Simulation summary

fluorite-type Sn$_2$Pt in Fm-3m
functional: r2SCAN
ρ$_{calc}$: 10.56 g/cc
energy relative to competing phases: -12 meV/atom
cohesive energy: 4.51 eV per atom
DOS at the Fermi level: 0.30 per eV per atom

AlB2-type scandium diboride in P6/mmm
functional: PBEsol
resistivity–mean free path product in the basal plane: 9.065 10⁻¹⁶ Ω m²
ρλ product along [001]: 10.87 10⁻¹⁶ Ω m²

InAgCs$_2$P$_2$ in Ibam
functional: r²SCAN+rVV10
net magnetic moment μ: 0.00 μB/atom

SnThBa$_2$O$_6$ in C2/m
functional: r2SCAN
E$_f$: -3.06 eV per atom

Co$_3$Fe$_2$Y in P6/mmm, transition: Curie
functional: PBE force theorem, Monte Carlo
Curie temperature from the magnetic force theorem: 1358 K

Ra3BaCo4O12 in Imm2
functional: r²SCAN+U
ρ$_{calc}$: 7.46 g/cc
energy relative to competing phases: 2 meV/atom

CuLuTe$_2$ in P2/m
functional: r2SCAN
ρ$_{calc}$: 7.54 g/cc
energy relative to competing phases: 35 meV/atom
cohesive energy: 4.16 eV per atom

ordered Hf$_{0.5}$Zr$_{0.5}$S$_2$, neutral Hf on the Zr site in a sheet, simulation box of 36 atoms
functional: HSE06
E$_{vac}$ − E$_{CBM}$: 5.07 eV

Ca3MgPd2Cd4 in P4/mbm, wavelength: 633, thickness: 10
functional: PBEsol, from the optical spectrum
ħω_p (Drude): 3.80 eV

zinc-blende boron phosphide, at p = 4 GPa
functional: PBEsol
directional harmonic mean hole mass ⟨1/m$_h$*⟩⁻¹: 0.277 m_0

Cu$_2$Ru$_3$Ti$_4$ in I4/mmm
functional: PBE, from the Fermi surface
average Drude plasma frequency: 3.26 eV

germanium telluride (GeTe) in R-3m
functional: HSE06
calculated direct gap E$_g$^dir: 0.40 eV

AuTa in Pm-3m
functional: PET-OMAD-S (machine-learned potential)
volume per atom: 17.3 Å³ per atom

MgCs$_2$H$_4$ in I4/mmm
functional: HSE06
calculated band gap: 2.49 eV

SbFeO2F2 in C2/c
functional: PBEsol
largest local magnetic moment (spin contribution): 3.720 Bohr magnetons

Ge$_2$Si$_7$Cl in R-3m
functional: r²SCAN+rVV10
ρ$_{calc}$: 2.91 g/cc
energy relative to competing phases: 27 meV/atom

B2 RuAl in Pm-3m
functional: PBEsol
DOS near E$_F$ (about ±0.2 eV): 0.772 states/eV per atom
avg. Fermi velocity v$_F$: 5.696 10⁵ m/s
Drude ħω_p (rms average over x, y and z): 7.848 eV
directionally averaged resistivity–mean free path product: 5.551 10⁻¹⁶ Ω m²

β-cristobalite silica in I-42d, -1% (001) biaxial strain
functional: rSCAN
directional harmonic mean hole mass ⟨1/m$_h$*⟩⁻¹: 3.747 m_0
strain-induced change in total energy: 1.005 meV/atom
average in-plane stress (σ$_{xx}$ + σ$_{yy}$)/2 (tensile > 0): -0.435 GPa

omeiite (OsAs$_2$) in Pnnm
functional: rSCAN
volume per atom: 17.1 Å³ per atom
experimental value: volume 16.82 Å³/atom (diffraction)

Er2(C2O4)(HPO3)2·4H2O in P-1
functional: r2SCAN
ρ$_{calc}$: 3.58 g/cc
energy relative to competing phases: 114 meV/atom

half-Heusler CoTiAs
functional: LDA
remark: without LO-TO splitting
ω$_{max}$(Γ): 300 1/cm

ordered Ge$_{0.25}$Si$_{0.75}$ in P-4m2
functional: LAK
calculated band gap: 0.95 eV

W$_3$LiCsO$_9$ in P-6m2
functional: r2SCAN
ρ$_{calc}$: 7.43 g/cc
cohesive energy: 6.04 eV per atom
DOS at the Fermi level: 0.252 per eV per atom

NiFe4O8 in C2/m
functional: r²SCAN+U
calculated band gap: 0.00 eV

PdNi$_2$Cl$_6$ in P2$_1$/m
functional: r²SCAN+rVV10
ρ$_{calc}$: 3.95 g/cc
energy relative to competing phases: 27 meV/atom
cohesive energy: 3.42 eV per atom

Sr3PbO4 in Fmm2
functional: r2SCAN
average electron effective mass: 1.03 m_0

delafossite AgTaN2 in R-3m
functional: r²SCAN+rVV10
ρ$_{calc}$: 9.87 g/cc
energy relative to competing phases: 225 meV/atom
cohesive energy: 5.93 eV per atom

Ru$_2$NbTi in P4/mmm, uniaxial strain ∥ [110]: -1.5%
functional: r2SCAN
remark: without LO-TO splitting
ω$_{max}$(Γ): 306 1/cm

Al3SbSe4 in P21/m
functional: r²SCAN+rVV10
calculated direct gap E$_g$^dir: 1.89 eV

CuAu-ordered Ga$_{0.5}$Al$_{0.5}$N
functional: BLYP
average electron effective mass: 0.26 m_0

AlTc$_3$ in P6$_3$/mmc
functional: PBEsol
net magnetic moment μ: 0.00 μB/atom

LiLuF4 in P4/nbm
functional: r2SCAN
volume per atom: 11.3 Å³ per atom